PET-OMat-S (machine-learned potential) run on indium orthoniobate (InNbO₄) [Pnc2], (001) plane strained biaxially by +2.4% finished: atomic volume = 13.0 Å³/atom; vs experiment: unstrained InNbO4 (P2/c): volume = 11.96 Å³/atom (diffraction)
DFT (r2SCAN) run on Hf₄S (hafnium sulfide) [P2/c] finished: average Bader charge of Hf = 0.43 e, average Bader charge of S = -1.72 e
r²SCAN+rVV10 run on RaAs₃ (radium arsenide) [C2/m] finished: interband ε2 at 0.5 eV = 0.66, interband ε2 at 0.75 eV = 1.7, interband ε2 at 1 eV = 3.1, interband ε2 at 1.25 eV = 3.7, interband ε2 at 1.5 eV = 4.5, interband ε2 at 2 eV = 6.3
DFT (r2SCAN) run on YRuGeSi [P2₁/m] finished: elastic constant C44 = 60.9 GPa, elastic constant C55 = 40.3 GPa, elastic constant C66 = 71.8 GPa, elastic constant C15 = -15.4 GPa, elastic constant C25 = 14.2 GPa, elastic constant C35 = -24.8 GPa
DFT (r2SCAN) run on SrIrGe3 [I4mm] finished: EFG Vzz (Sr) = 1.28 ×10²¹ V/m², EFG asymmetry parameter η at the Sr site = 0.00, magnitude of the Sr quadrupole coupling constant = 9.47 MHz, highest pure quadrupole resonance frequency of strontium = 1.58 MHz
DFT (r2SCAN) run on K₂CaHfS₄ (potassium calcium hafnium sulfide) [P2/m] finished: mh* (harmonic average over directions) = 0.605 m₀
r²SCAN+rVV10 run on Ag₂TeSe₂ [C2/m] finished: unscreened intraband plasma energy = 3.19 eV, minimum unscreened ħω_p over polarizations = 1.92 eV, lowest volume plasmon energy Ep = 13.93 eV, solar-weighted absorptance of an optically thick sample = 57 %, bandwidth of hyperbolic dispersion = 0.00 eV
r²SCAN+D3(BJ)-ATM+SOC run on TaMo₃Au₂ intermetallic [Amm2] finished: heat of formation = 0.06 eV/atom